{"compound": "La₃Rh₂Cu₄", "space_group": "No. 12", "method": "r²SCAN", "E_f [eV per atom]": -0.39}
{"compound": "Sr₂FeO₃Br", "space_group": "No. 129", "method": "r2SCAN+U+rVV10", "in-plane (ab) hole effective mass [m₀]": 0.83}
{"compound": "Y3Zn4Ga4", "space_group": "C2/m", "system": "neutral Zn vacancy, 33-atom cell", "method": "HISS", "DOS near EF (about ±0.4 eV) [states/eV per atom]": 0.267}
{"compound": "CsAlSeS", "space_group": "Ama2", "method": "GGA-PBEsol", "lowest zone-center optical phonon frequency (negative if imaginary) [cm⁻¹]": 28.25, "orientationally averaged electronic relative permittivity εr,∞": 3.540, "long-wavelength index of refraction (isotropic average)": 1.881}
{"compound": "InVO₄ (indium vanadate)", "space_group": "No. 141", "system": "n-type conduction", "method": "HSE06 with spin–orbit coupling", "Seebeck coefficient at 300 K and a carrier concentration of 1e+18 cm⁻³ [μV/K]": -680, "Seebeck coefficient at 300 K and a carrier concentration of 1e+19 cm⁻³ [μV/K]": -482, "Seebeck coefficient at 300 K and a carrier concentration of 1e+20 cm⁻³ [μV/K]": -285, "Seebeck coefficient at 300 K and a carrier concentration of 1e+21 cm⁻³ [μV/K]": -102}
{"compound": "La₃LuBeS₇", "space_group": "No. 173", "method": "r2SCAN shifted to the HSE06 gap", "no(589 nm)": 2.63, "index of refraction along c at a wavelength of 589 nm": 2.65}
{"compound": "PdPt₂Cu₉", "space_group": "No. 123", "method": "r²SCAN", "PDOS(EF) of palladium 4d orbitals per eV per atom of Pd": 0.17, "PDOS(EF) of platinum 5d orbitals per eV per atom of Pt": 0.25, "PDOS(EF) of copper 3d orbitals per eV per atom of Cu": 0.18}
{"compound": "MoZn7", "space_group": "Fm-3m", "system": "electrons", "method": "r2SCAN with spin–orbit coupling", "remark": "The undoped crystal's own electrons and holes change the coefficient by 10 μV/K or more up to 10²¹ per cm³ at 300 K, up to 10²¹ at 600 K and up to 10²¹ at 900 K, and the second set's often at heavier doping and lower temperature too. Those values, of which some even have their sign reversed, hang on the overlap, and on giving electrons and holes the same relaxation time. HSE06 gives these bands no gap", "Seebeck coefficient at 300 K and a carrier concentration of 1e+18 cm⁻³ [μV/K]": 2, "Seebeck coefficient at 300 K and a carrier concentration of 1e+19 cm⁻³ [μV/K]": 2, "Seebeck coefficient at 300 K and a carrier concentration of 1e+20 cm⁻³ [μV/K]": 2, "Seebeck coefficient at 300 K and a carrier concentration of 1e+21 cm⁻³ [μV/K]": 2}
{"compound": "Ga₂Bi₂Te₅", "space_group": "No. 164", "method": "TM", "DOS near EF (about ±0.2 eV) [states/eV per atom]": 0.366}
{"compound": "LaCuAgSi₂", "space_group": "No. 119", "method": "r²SCAN", "bare intraband plasma frequency ħω_p [eV]": 4.63, "lowest plasmon frequency [eV]": 14.25, "threshold photon energy ħω_ib for interband absorption [eV]": 0.35, "solar absorptance at zero transmittance [%]": 48, "visible light transmittance of a 10 nm film [%]": 27, "spectral width of the indefinite-permittivity range [eV]": 0.00}
{"compound": "LiScO₂ (lithium scandate)", "space_group": "No. 141", "method": "r²SCAN", "1D u_rms(Li) at 298 K [angstrom]": 0.150, "1D u_rms(Sc) at 298 K [angstrom]": 0.063, "1D u_rms(O) at 298 K [angstrom]": 0.076}
{"compound": "CsGdZnPo3", "space_group": "Cmcm", "method": "r2SCAN+rVV10", "minimum zinc–polonium bond distance d_min [angstrom]": 2.73, "minimum gadolinium–polonium bond distance d_min [angstrom]": 3.16, "minimum cesium–polonium bond distance d_min [angstrom]": 3.87}
{"compound": "AuF₅ (gold pentafluoride)", "space_group": "No. 15", "method": "r2SCAN+rVV10", "minimum gold–fluorine bond distance d_min [angstrom]": 1.89}
{"compound": "ZrPdSi", "space_group": "Pnma", "method": "PBEsol+DMFT at 600 K with a fixed double counting", "spectral weight on magnetic ions normalised to the total at the poorer edge of the DMFT energy gap, assigned 0 if there is no gap or a broad band sets it [%]": 0.00}
{"compound": "rock-salt LaTe", "space_group": "Fm-3m", "method": "vdW-DF3-opt2", "E_f [eV per atom]": -1.61, "measured": "formation enthalpy -279.2 kJ/mol, or -1.447 eV/atom (298 K, Knudsen effusion mass spectrometry)"}
{"compound": "MnTiN", "space_group": "No. 123", "method": "GGA-PBEsol", "ρ [g/cm3]": 6.54, "E_hull (compound itself excluded from the hull) [meV atom⁻¹]": 65, "density of states at the Fermi level [per eV per atom]": 0.52}
{"compound": "HgCdS₂", "space_group": "No. 33", "system": "excess electron self-trapped as a small polaron", "method": "r2SCAN+rVV10", "remark": "no self-trapped carrier was found", "self-trapping energy [eV]": 0.00}
{"compound": "CrHfF₆", "space_group": "No. 139", "method": "r2SCAN+U", "remark": "has imaginary modes", "minimum phonon frequency (negative if imaginary) [cm⁻¹]": -27, "highest lattice vibrational frequency [cm⁻¹]": 666}
{"compound": "Ca8Mg2In", "space_group": "Imm2", "method": "r²SCAN", "reflectance at a wavelength of 450 nm [%]": 62, "reflectance at a wavelength of 550 nm [%]": 61, "reflectance at a wavelength of 633 nm [%]": 65, "reflectance at a wavelength of 650 nm [%]": 66}
{"compound": "ZnTa₂O₆ (zinc tantalate)", "space_group": "No. 44", "method": "r²SCAN", "hole Fröhlich parameter αh": 3.49, "binding energy of the hole polaron [meV]": 284, "polaron-renormalised hole mass [m₀]": 4.3, "averaged LO-phonon energy ELO [meV]": 78}
{"compound": "LaMo6S8", "space_group": "R-3", "method": "r²SCAN", "dν/dP of the highest-wavenumber mode [cm-1/GPa]": 4.4, "−d ln ω_max/d ln V": 0.85, "lowest mode Grüneisen constant from 50 cm-1 upwards": 0.32, "bulk modulus (K) [GPa]": 84}
{"compound": "zinc-blende boron arsenide", "method": "r²SCAN", "Bader volume averaged over B sites [Å3]": 8.7, "Bader volume averaged over As sites [Å3]": 18.6}
{"compound": "Ag₆Ga₂Al₃", "space_group": "No. 166", "method": "r²SCAN", "remark": "metallic, and in good metals electrons carry most of the heat", "ratio of bulk modulus to shear modulus": 4.34, "speed of longitudinal sound waves [km s⁻¹]": 4.01, "transverse speed of sound [km s⁻¹]": 1.68, "average elastic wave velocity vm [km s⁻¹]": 1.90, "Debye temperature θD [K]": 222, "κ_min [W/m·K]": 0.63}
{"compound": "Ba₈Ni₂Au", "space_group": "No. 12", "method": "r²SCAN", "remark": "metallic, and in good metals electrons carry most of the heat", "ratio of bulk modulus to shear modulus": 2.28, "speed of longitudinal sound waves [km s⁻¹]": 2.23, "transverse speed of sound [km s⁻¹]": 1.17, "average elastic wave velocity vm [km s⁻¹]": 1.31, "Debye temperature θD [K]": 107, "κ_min [W/m·K]": 0.19}
{"compound": "Rh₅BeGa₄", "space_group": "No. 123", "method": "r²SCAN", "free-carrier plasma frequency [eV]": 4.66, "Fermi-surface rms average of vF [×10⁵ m/s]": 7.43, "ρλ [×10⁻¹⁶ Ω m²]": 20.6, "smallest intraband plasma frequency [eV]": 4.26, "largest principal plasma frequency [eV]": 4.85, "ρλ along the most favorable axis [×10⁻¹⁶ Ω m²]": 19.2}
{"compound": "BaRhIn", "space_group": "No. 198", "method": "r²SCAN", "EFG tensor eigenvalue Vzz for Ba [×10²¹ V/m²]": 0.22, "quadrupole asymmetry parameter for barium": 0.00, "magnitude of the Ba quadrupole coupling constant [MHz]": 1.25, "position of the highest-frequency peak in the barium NQR spectrum [MHz]": 0.626, "EFG tensor eigenvalue Vzz for Rh [×10²¹ V/m²]": 4.25, "quadrupole asymmetry parameter for rhodium": 0.00}
{"compound": "Fe₂NiAuN", "space_group": "No. 123", "method": "r²SCAN", "shear modulus of elasticity [GPa]": 80.0, "E [GPa]": 210, "ν": 0.32, "ρ [g/cm3]": 10.8, "bulk modulus −V(∂P/∂V) [GPa]": 189, "universal elastic anisotropy index": 0.04}
{"compound": "AlAs (aluminum arsenide)", "method": "HSE06+D3", "cell volume per atom [Å^3/atom]": 22.1, "measured": "volume 22.67 Å³/atom (diffraction)"}
{"compound": "Fe5Co24", "space_group": "I-43m", "method": "r2SCAN+DMFT at 600 K with a fixed double counting", "resistivity change with the assumed scattering rate scaled by 0.1 [%]": 9, "thermoelectric power factor S²σ of the paramagnetic phase at 600 K from DMFT [μW/(cm K²)]": 0.1, "electronic thermal conductivity κe in the paramagnetic state at 600 K from DMFT [W/m·K]": 20.7}
{"compound": "cobalt triantimonide skutterudite", "method": "vdW-DF3-opt2", "isotropic shear modulus [GPa]": 59.6, "effective isotropic Young modulus Y [GPa]": 146, "isotropic Poisson's ratio": 0.226, "elastic constant C11 [GPa]": 190, "elastic constant C12 [GPa]": 38.2, "elastic constant C13 [GPa]": 38.2, "measured": "shear modulus 61 GPa (skutterudite, 298 K, 99% dense), Young's modulus 136 GPa (skutterudite, 298 K, 99% dense), Poisson's ratio 0.23 (skutterudite, 298 K, 99% dense)"}
{"compound": "Ti₃Nb₂Zn", "space_group": "No. 65", "method": "GGA-PBEsol", "polycrystalline longitudinal sound velocity [km s⁻¹]": 5.221, "isotropic aggregate VS [km s⁻¹]": 2.378, "θD from elastic constants [K]": 315.6}
{"compound": "MoCo₂Ni", "space_group": "No. 119", "system": "(100) surface plane, 5.3 Å film", "method": "r²SCAN", "DOS near EF (about ±0.2 eV) [states/eV per atom]": 0.823, "spin polarization around the Fermi energy [%]": -10.14, "largest local spin magnetic moment μ_spin [μB]": 1.974}